Ba2AgZn2Al in Ibam was studied in DFT (r2SCAN), where its Ba 5d contribution to N(EF) in states per eV per Ba atom equals 0.85, its Ag 4d contribution to N(EF) in states per eV per Ag atom equals 0.038, its Zn 3d contribution to N(EF) in states per eV per Zn atom equals 0.008 and its Al 3p contribution to N(EF) in states per eV per Al atom equals 0.59.
AuMnS2 in C2/c (fixed AuCoS2 cell) was studied in DFT (PBEsol), where its magnetic moment per atom equals 0.5 μB/atom.
Within DFT (r2SCAN), Na3AlAs2 in Ibam (T = 300 K) is found to have an a-axis κph within one 100 nm crystallite of 0.96 W m⁻¹ K⁻¹, a grain-interior phonon thermal conductivity parallel to b at 100 nm grain size of 0.92 W m⁻¹ K⁻¹ and a single-grain lattice thermal conductivity κl (c axis, 100 nm grain) of 1.5 W m⁻¹ K⁻¹.
A Zr atom occupying a Ti lattice site (Zr_Ti) (site 1 of 6) in Ti6V2CN3 in Cm (on 1 of 18 sublattice sites) was studied in DFT (PBEsol), where its DOS near EF (about ±0.4 eV) equals 0.620 states/eV per atom.
Mg2YAs2 in P-3m1 was studied in DFT (PBEsol), where its ΔHf equals -0.9 eV per atom.
SrPdAg in Cmcm was studied in DFT (r2SCAN), where its plasma energy equals 4.84 eV, its square root of the mean-square Fermi velocity equals 7.88 ×10⁵ m/s, its resistivity–mean free path product (ρλ) equals 17.5 ×10⁻¹⁶ Ω m², its minimum plasma frequency equals 3.96 eV, its maximum plasma energy ħω_p equals 5.55 eV and its product of resistivity and electron mean free path along the most favourable axis equals 14.0 ×10⁻¹⁶ Ω m².
A Ca–Si defect pair (CaZr–SiZr) in m-ZrO2 was studied in DFT (r2SCAN) (remark: the host may rearrange around Ca_Zr–Si_Zr(0)), where its metastable E(0/−) - E_VBM equals 0.97 eV.
Bi2MgMnO6 in P2_1/c was studied in r²SCAN+U, where its elastic constant C44 equals 92.0 GPa, its elastic constant C55 equals 83.2 GPa, its elastic constant C66 equals 77.1 GPa, its elastic constant C15 equals 3.6 GPa, its elastic constant C25 equals 16.5 GPa and its elastic constant C35 equals 13.1 GPa.
Within hybrid DFT (HSE06), the (11-20) surface plane of CaYTeSe in R3m (8.4 Å slab) is found to have a work function φ of 2.7 eV.
The (103) surface plane of La2MgO4 in I4/mmm (terminated by a half-occupied layer of O, with O and La beneath, from the bulk band edges) was studied in hybrid DFT (HSE06), where its conduction band minimum below the vacuum level equals 2.5 eV.
Within DFT (r2SCAN), Ba2MgGa4Ge3 in P-4m2 is found to have an imaginary part of the interband dielectric function at 0.5 eV of 47, an imaginary part of the interband dielectric function at 0.75 eV of 34, an imaginary part of the interband dielectric function at 1 eV of 31, an imaginary part of the interband dielectric function at 1.25 eV of 29, an imaginary part of the interband dielectric function at 1.5 eV of 32 and an imaginary part of the interband dielectric function at 2 eV of 22.
PbCl4 in C2/c (at 3 GPa) was studied in G0W0+BSE, where its Eb^exc of the direct-exciton ground state equals 0.628 eV, its photon energy of the first optically allowed exciton resonance equals 3.010 eV and its n(589 nm) with excitonic effects equals 2.155.
Within r²SCAN+rVV10 shifted to the HSE06 gap, C14H10ClP in P21 is found to have an optical absorption edge at 1 μm⁻¹ (direct transitions only) of 4.40 eV, a calculated absorption edge offset above Eg of 0.10 eV, an optical absorption edge at 10 μm⁻¹ (direct transitions only) of 4.95 eV, an optical absorption coefficient for vertical transitions at a wavelength of 589 nm of 0.00 per μm and an ideal solar cell efficiency for a 0.5 μm thick absorber with direct absorption only of 0.0 %.
RbGaHfSe3 in P2_1/m was studied in hybrid DFT (HSE06), where its calculated minimum direct band gap equals 0.53 eV, its calculated band gap with SOC equals 0.49 eV and its calculated minimum direct band gap with spin-orbit coupling equals 0.53 eV.
Ni2Ir in I4/mmm was studied in DFT (r2SCAN), where its ratio of absorption cross-section to particle volume for a small sphere suspended in water at wavelengths of 400 to 700 nm equals 11 μm²/μm³ and its ratio of absorption cross-section to particle volume for a small sphere suspended in water at wavelengths of 700 to 1350 nm equals 2.6 μm²/μm³.
defect chalcopyrite CdAl2Se4 in I-4 (+1.6% (001) biaxial strain, out-of-plane dimension fixed) was studied in HSE06@PBE, where its calculated band-gap energy equals 2.8 eV. Experimentally, unstrained CdAl2Se4 (I-4) has a band gap of 3.08 eV (13 K, optical energy gap).